The first electron affinity of Ir is 151 kJ/mol. The first electron affinity of Nb is 89 kJ/mol. The first electron affinity of Ar is not positive, as its atom forms no stable anion.